Compound, Space group, Case, measured, Method, Remark, Result
AgMnCrS4, Imma, at 300 K, -, r²SCAN, "metallic, and in good metals electrons carry most of the heat; the lattice part leaves out scattering by electrons, so may be too high", lattice heat conductivity 5.7 W/m·K; isotopically pure κph 5.7 W/m·K; lattice thermal conductivity κL for 100 nm grains 3.5 W/m·K; lattice contribution to the thermal diffusivity 2.8 mm²/s; volumetric heat capacity at constant volume 1.99 MJ/(m³ K); anharmonic phonon linewidth as a percentage of phonon frequency (weighted by heat capacity) 1.1
CuZn (110)/Ta-ended Ta2N (10−11), -, -, -, r²SCAN+rVV10, -, work of separation W_sep 3.80 J m-2; interfacial work of adhesion (bounded above by 2γ of the metal) 3.23 J m-2; equilibrium contact angle 0 degrees; separation between the metal and substrate slabs 1.69 angstrom
Nb3VTe6, P6322, -, -, r²SCAN+rVV10, -, modulus of the V atomic spin moment with SO coupling 2.13 μB; total spin mag. moment incl. SO coupling 2.07 μB per formula unit
W2RuIr9, P4/mmm, -, -, r²SCAN, -, modulus of the Ru atomic spin moment with SO coupling 0.00 μB
Hf3S, Cmcm, -, -, r²SCAN, -, magnetic moment per atom 0.00 Bohr magnetons per atom
RbLiHgF6(11-20) slab, P312, 10.8 Å film, -, GGA-PBEsol, -, calculated band-gap energy 0.22 eV
MoIr2Al8, Immm, -, -, r²SCAN, -, per-atom electron population of the occupied Mo(4d) states 5.8; Mo 4d-band center vs. EF (occupied states) -2.64 eV; per-atom electron population of the occupied Ir(5d) states 8.2; Ir 5d-band center vs. EF (occupied states) -3.91 eV; per-atom electron population of the occupied Al(3p) states 2.1; Al 3p-band center vs. EF (occupied states) -4.64 eV
FeNiSi, Pnma, -, -, r²SCAN, -, theoretical density 6.94 g/cm^3; ΔE vs. competing phases 31 meV per atom; cohesive energy 5.01 eV atom⁻¹; Fermi-level density of states 0.33 per eV per atom
BaSi7P10, P1, -, -, r²SCAN + spin-orbit coupling, "The undoped crystal's own electrons and holes change the coefficient by 10 μV/K or more up to 10¹⁸ per cm³ at 900 K, and the second set's often at heavier doping and lower temperature too. Those values hang on the gap, and on giving electrons and holes the same relaxation time. r2SCAN usually makes a gap too narrow. HSE06 gives these bands a gap of 1.38 eV", undoped Seebeck coefficient α at 600 K (scattering rate ∝ DOS) -823 μV K⁻¹; undoped Seebeck coefficient α at 900 K (scattering rate ∝ DOS) -561 μV K⁻¹
BaLa2PtO5, P4/mbm, -, -, r²SCAN, -, one-dimensional r.m.s. amplitude of vibration of barium atoms at 298 K 0.103 angstrom; one-dimensional r.m.s. amplitude of vibration of lanthanum atoms at 298 K 0.071 angstrom; one-dimensional r.m.s. amplitude of vibration of platinum atoms at 298 K 0.063 angstrom; one-dimensional r.m.s. amplitude of vibration of oxygen atoms at 298 K 0.100 angstrom
2H epsilon-gallium selenide, -, -, "pressure slope of the gap = -115 meV/GPa (ε, single crystal, indirect gap, hydrostatic, up to 14 kbar, optical absorption), bulk modulus = 28.6 GPa (the Reuss average, which is a lower bound, from measured elastic constants)", r²SCAN+rVV10, -, first-order pressure coefficient of the electronic gap -64.3 meV/GPa; calculated volume deformation potential of the band gap aV 1.68 eV; calculated volume deformation potential of the minimum direct band gap 1.57 eV; modulus of hydrostatic compression 26.1 GPa
Pd2Zn13, C2/m, -, -, r²SCAN, -, colour parameter L* 86; redness (a*) 1; color parameter b* 1; CIELAB chroma C* 2
film of PbCl2 (001) on KLuS2 (0001), -, -, -, r²SCAN+rVV10 with HSE06 band edges, -, valence band offset (PbCl2 relative to KLuS2) -1.83 eV; conduction band offset (PbCl2 relative to KLuS2) -0.857 eV
YPd4Al3, R-3m, -, -, r²SCAN, -, rigidity modulus 52.9 GPa; elastic modulus 139 GPa; Poisson ratio 0.31; theoretical density 7.41 g/cm^3; modulus of hydrostatic compression 117 GPa; universal anisotropy index A^U 0.42
ScHfAg6, Pmm2, -, -, r²SCAN, -, Sc 3d partial density of states at the Fermi level per eV per Sc atom 0.82; Hf 5d partial density of states at the Fermi level per eV per Hf atom 1.23; Ag 4d partial density of states at the Fermi level per eV per Ag atom 0.047
LaAu2ZnGa2, P-3m1, -, -, SevenNet-0 (machine-learned potential), -, minimum optical phonon frequency ω_min at the Γ point (imaginary modes negative) 33.63 cm^-1
C2H8Li2N10O3, P-1, -, -, r²SCAN+rVV10, -, average Bader volume per Li atom 3.1 Å³; average Bader volume per C atom 4.8 Å³; average Bader volume per O atom 19.5 Å³; average Bader volume per N atom 13.0 Å³; average Bader volume per H atom 2.3 Å³
Ca3MgPd3, Cmcm, -, -, r²SCAN, -, average Ca Bader charge 1.33 e; average Mg Bader charge 1.29 e; average Pd Bader charge -1.76 e
TiTaO4, Pc, -, -, HSE, -, maximum absolute site-projected moment within Ti spheres 0.70 μB
LaY3Au2, Pmc21, -, -, r²SCAN, -, La 5d partial density of states at the Fermi level per eV per La atom 1.16; La 4f partial density of states at the Fermi level per eV per La atom 0.13; Y 4d partial density of states at the Fermi level per eV per Y atom 0.96; Au 5d partial density of states at the Fermi level per eV per Au atom 0.080
CsAg5Te3, P42/mnm, on the r2SCAN+rVV10 structure, -, B3LYP, -, calculated band-gap energy 0.91 eV
CoNi5, C2/m, -, -, r²SCAN, -, rigidity modulus 107 GPa; elastic modulus 277 GPa; Poisson ratio 0.29; theoretical density 9.25 g/cm^3; modulus of hydrostatic compression 221 GPa; universal anisotropy index A^U 0.98
CoNi15Al4, P4/mmm, -, -, r²SCAN, -, cell volume per atom 10.9 Å³ per atom
ordered Sc0.5In0.5N, I41/amd, "+1.5% biaxial strain in the (001) plane, other dimensions held", -, r²SCAN, -, total energy per atom referenced to zero strain 6.606 meV per atom; mean in-plane stress σ∥ (positive = tensile) 6.027 GPa